Calculated properties

LiMg6O10ScZn2 (space group C2/m, No. 12) by hybrid DFT (HSE06) => theoretical bandgap 5.58 eV
O3W (space group Ima2, No. 46) by r²SCAN, at 0 K, by one route => spontaneous electric polarisation (Ps) 61.8 μC/cm2
cubic perovskite F3KZn by a hybrid's calculation of manganese's light (HSE06 ΔSCF on r²SCAN+U's structure, scaled to measurement) => Eem(Mn²⁺) 2.14 eV
CsCl-type InLa (space group Pm-3m, No. 221) by PET-OMAD-S (machine-learned potential) => elastic stiffness constant C11 37.71 GPa, elastic stiffness constant C12 56.83 GPa, elastic stiffness constant C44 28.60 GPa